{"formula": "CuAu5", "sg": "#189", "xc": "DFT-r2SCAN", "formation energy [eV/atom]": 0.01}
{"formula": "BaHOBr", "sg": "#186", "xc": "PBEsol+D3(BJ)", "formation energy [eV/atom]": -2.30}
{"formula": "RbO2Cl", "sg": "C2/c", "xc": "DFT-HSE06", "formation energy [eV/atom]": -0.65}
{"formula": "Nb2VC3", "sg": "#164", "xc": "DFT-PBEsol", "formation energy [eV/atom]": -0.56}
{"formula": "Ru3NiSi4", "sg": "#146", "xc": "SevenNet-0 (machine-learned potential)", "formation energy [eV/atom]": -0.63}
{"formula": "Pb3GeS2SeTe", "sg": "#107", "xc": "DFT-r2SCAN", "formation energy [eV/atom]": -0.45}
{"formula": "NaLiPtO3", "sg": "#11", "xc": "DFT-r2SCAN", "formation energy [eV/atom]": -1.34}
{"formula": "IrGe", "sg": "#198", "experimental value": "IrGe (Pnma): formation enthalpy -66.21 kJ/mol (direct synthesis calorimetry)", "xc": "TM", "remark": "doubtful: the cell isn't fully relaxed", "formation energy [eV/atom]": -0.27}
{"formula": "AgBi5Te2", "sg": "R-3m", "xc": "r²SCAN+rVV10", "formation energy [eV/atom]": -0.10}
{"formula": "C2H6Br2SSe", "sg": "#14", "xc": "r²SCAN+rVV10", "formation energy [eV/atom]": -0.20}
{"formula": "GaRhS3", "sg": "Pnma", "xc": "DFT-r2SCAN", "formation energy [eV/atom]": -0.72}
{"formula": "CCl3F3Sn", "sg": "C2/m", "xc": "HSE06+D3(BJ)", "remark": "doubtful: it includes the strain energy of another functional's geometry", "formation energy [eV/atom]": -1.33}